Simulation summary

According to HSE06, NaBaAs (space group P63/mmc) has a calculated least direct gap of 1.38 eV, a density of 4.30 g/cm³ and an energy above competing phases of 53 meV/atom.
According to HSE06, SrHfS4 (space group P4_2/mmc) has a calculated least direct gap of 1.07 eV.
At the HSE06 level, Cu3VS4 (space group I-42m) shows a calculated least direct gap of 1.10 eV.
At the r2SCAN level, KSbS2 (space group C2/c) shows a calculated least direct gap of 1.89 eV. In experiments on KSbS2 (C2/c), the band gap is 1.67 eV (polycrystal, 300 K, database entry flagged as not calculated).
According to r2SCAN+U, Li2NiFe3F12 (space group Cmm2) has a calculated least direct gap of 0.93 eV.
According to r2SCAN, PdPtTeO6 (space group P312) has a calculated least direct gap of 1.29 eV.
At the HSE06 level, ScTeI (space group P3m1) shows a calculated least direct gap of 2.66 eV.
According to PBE, Be2NBr (space group Pna2_1) has a calculated least direct gap of 3.88 eV.
According to HSE06, NaLiZnTe2 (space group I-4m2) has a calculated least direct gap of 2.21 eV.
According to HSE06, Na2GeTeO6 (space group R3) has a calculated least direct gap of 5.08 eV.
According to HSE06, NaHSe (space group P21/m) has a calculated least direct gap of 3.64 eV.
According to HSE06, Cs2AgInP2 (space group Ibam) has a calculated least direct gap of 1.95 eV.
At the r2SCAN+rVV10 level, chursinite (Hg3AsO4) shows a calculated least direct gap of 1.44 eV.
According to r2SCAN, AgCuO2 (space group R-3m) has a calculated least direct gap of 0.60 eV.
According to HSE06, TaOBr2 (space group C2/m) has a calculated least direct gap of 1.99 eV.
At the HSE06 level, K2ThI6 (space group P-31m) shows a calculated least direct gap of 4.39 eV.
According to HSE06+D3, kieserite (MgSO4·H2O) has a calculated least direct gap of 7.84 eV, a density of 2.64 g/cm³ and an energy above competing phases of -24 meV/atom. When it is measured, the density is 2.571 g/cm³ (kieserite, specific gravity).
At the r2SCAN level, Sr4CoFeN4 (space group Cm) shows a calculated least direct gap of 0.86 eV.
At the HSE06 level, lithium cyanamide (space group I4/mmm) shows a calculated least direct gap of 4.98 eV.
According to HSE06, CaTaF7 (space group Imma) has a calculated least direct gap of 7.04 eV and a density of 2.88 g/cm³.
According to HSE06, rubidium niobate (space group Imma) has a calculated least direct gap of 5.74 eV.
According to HSE06, MnAgAs (space group P4/nmm) has a calculated least direct gap of 0.89 eV.
At the r2SCAN+D4 level, CdGeP2S6 (space group R3) shows a calculated least direct gap of 2.52 eV.
According to HSE06, LiRuO3 (space group R3c) has a calculated least direct gap of 1.81 eV.